DFT results

Crystal  Symmetry  System  Theory  Remark  Result  expt.
hexagonal KZnAs(11-20) slab  No. 194  terminated by a half-occupied layer of KZnAs, with KZnAs beneath  r2SCAN+rVV10  -  outer atoms move out from slab middle (K) 0.19 Å; outer atoms move out from slab middle (Zn) -0.62 Å; outer atoms move out from slab middle (As) 0.20 Å  -
tetragonal Sb4AlP4As  No. 119  at the lattice parameters of In4AlP4As  PET-OMAD-S (machine-learned potential)  -  lowest optical phonon at the zone centre (negative if imaginary) -95.34 cm⁻¹  -
tetragonal SrCa2Ti2O7  No. 136  -  r²SCAN  -  mean electron mass 0.72 m_e  -
trigonal ordered PbGe0.5Sn0.5  No. 156  (0001) in-plane biaxial strain of -0.8%  PET-OMat-S (machine-learned potential)  -  lowest optical phonon at the zone centre (negative if imaginary) 13.80 cm⁻¹  -
rock-salt NaCl  Fm-3m  -  r²SCAN  -  volume 21.9 Å³/atom  volume 22.42 Å³/atom (295 K, diffraction)
orthorhombic BaSrMgP2  No. 36  -  derived from AMSET without the carriers' screening of phonons (r2SCAN's bands fitted to HSE06's, with spin-orbit coupling), and from the phonons' Boltzmann equation (r2SCAN+rVV10)  -  peak figure of merit with holes at 600 K for the lattice scaled from 300 K 0.17  -
trigonal InGa2PSb2  No. 156  P = 6 GPa  PBEsol  -  density of states within about 0.2 eV of the Fermi level 0.096 states/eV per atom  -
tetragonal ZnSi2As2Te2  No. 113  wavelength: 193  HSE06 with independent particles, at long wavelengths  -  long-wave refractive index by independent particles on HSE06's bands 3.16; long-wave birefringence by independent particles on HSE06's bands 0.023  -
tetragonal ScRuIn  No. 107  -  r²SCAN  -  energy of formation -0.51 eV/atom  -
YHgPb2  P4/mmm  -  r²SCAN  -  interband ε2 (0.5 eV) 91; interband ε2 (0.75 eV) 40; interband ε2 (1 eV) 33; interband ε2 (1.25 eV) 25; interband ε2 (1.5 eV) 23; interband ε2 (2 eV) 19  -
CuAmSe2  P3m1  -  r²SCAN  -  interband ε2 (3 eV) 4.4; interband ε2 (5 eV) 5.9  -
rhombohedral Ba3TeO6  No. 148  -  r²SCAN  -  mean Bader basin volume (Ba) 26.1 Å³; mean Bader basin volume (Te) 8.8 Å³; mean Bader basin volume (O) 16.7 Å³  -
tetragonal AgMg2GaTe4  No. 121  conduction-band electrons  r2SCAN + spin-orbit coupling  -  Seebeck coefficient at 600 K (doping 1e+18 per cm³) -522 μV/K; Seebeck coefficient at 600 K (doping 1e+19 per cm³) -328 μV/K; Seebeck coefficient at 600 K (doping 1e+20 per cm³) -159 μV/K; Seebeck coefficient at 600 K (doping 1e+21 per cm³) -63 μV/K  -
SrCr2F6  C2/m  -  r2SCAN+U  -  electron density of states mass 15 m_e; effective density of conduction states at 300 K 1.4e+21 per cm³; distance to the next conduction band of its spin 0.00 eV; hole density of states mass 36 m_e; effective density of valence states at 300 K 5.5e+21 per cm³; distance to the next valence band of its spin 0.00 eV  -
Rb3K2PuO6  C2/m  -  r²SCAN  -  effective density of valence states at 300 K 6.3e+20 per cm³; distance to the next valence band of its spin 0.00 eV; distance to the valence top of the other spin 0.07 eV  -
triclinic K3Ag2AuAs2  No. 1  -  HSE06  -  density 4.963 g/cm³; mean distance to the nearest neighbour 2.883 Å; lattice constant a 6.078 Å; lattice constant b 7.921 Å; lattice constant c 9.935 Å  -
rhombohedral Mo2Ru5(11-20) slab  No. 166  6.7 Å thick film  r²SCAN  -  work function 4.34 eV  -
orthorhombic BaNiF5  No. 19  -  r2SCAN+U and HSE06  -  highest polar longitudinal frequency 656 cm-1  -
rhombohedral Y4RhIr2  No. 166  -  r²SCAN  -  shear modulus 40.8 GPa; Young's modulus 108 GPa; Poisson ratio 0.33; density 8.92 g/cm³; hydrostatic bulk modulus 105 GPa; universal anisotropy index 1.1  -
CsCrSe2  R-3m  neutral Cs vacancy, 52-atom cell, from the pure elements  SevenNet-0 (machine-learned potential)  -  defect formation energy 1.03 eV  -
Ba3Ti3O6(BO3)2  P-62m  holes  HSE06 + spin-orbit coupling  The holes are so heavy that they may hop rather than move in bands, which the calculation assumes  Seebeck coefficient at 300 K (doping 1e+18 per cm³) 751 μV/K; Seebeck coefficient at 300 K (doping 1e+19 per cm³) 553 μV/K; Seebeck coefficient at 300 K (doping 1e+20 per cm³) 356 μV/K; Seebeck coefficient at 300 K (doping 1e+21 per cm³) 166 μV/K  -
Ca3NbO6  P21/c  -  r²SCAN  -  resistivity times mean free path along worst axis 188 ×10⁻¹⁶ Ω m²; spin polarisation of current -100 %  -
rhombohedral SrCdAsI  No. 166  -  rVV10  -  energy of formation -1.15 eV/atom  -
monoclinic RuRh3Pt4  No. 12  -  r²SCAN  metallic, and in good metals electrons carry most of the heat  bulk over shear modulus 2.37; longitudinal sound speed 5.10 km/s; transverse sound speed 2.65 km/s; mean sound speed 2.97 km/s; Debye temperature 363 K; minimum lattice thermal conductivity 0.97 W/(m K)  -
rhombohedral CdMnO3  No. 167  -  r2SCAN+U  -  energy of formation -1.61 eV/atom  -
P2/c NiWO4(120) on R-3c Al2O3(01-12), fit 2  -  -  r2SCAN+rVV10  -  work of separation 1.47 J/m²; shortest distance across 1.85 Å; interface dipole 1.24 eV  -
monoclinic La2Ga3Ge2  No. 12  -  r²SCAN  -  field gradient Vzz (La) 3.87 ×10²¹ V/m²; field gradient's asymmetry (La) 0.72; quadrupole coupling size (La) 19.3 MHz; highest NQR line (La) 3.90 MHz; field gradient Vzz (Ge) 5.67 ×10²¹ V/m²; field gradient's asymmetry (Ge) 0.20  -
rhombohedral CsTaO3  No. 148  -  PBEsol  -  lowest optical phonon at the zone centre (negative if imaginary) 68.66 cm⁻¹; mean electronic relative permittivity 3.734; long-wavelength refractive index (mean over directions) 1.932; birefringence (extraordinary less ordinary index) -0.182  -
tetragonal CdAl2Te4  No. 111  -  PBEsol  -  energy of formation -0.39 eV/atom  -
tetragonal ScIrCuSi2  No. 119  -  r²SCAN  -  width of hyperbolic range 0.00 eV; mean interband ε2 from 800 to 2500 nm 39  -
orthorhombic Pa3SiN6  No. 36  -  HSE06  -  computed band gap 0.76 eV  -
tetragonal MnCo5Ga2(114) slab  No. 139  -  r²SCAN  -  work function 4.80 eV  -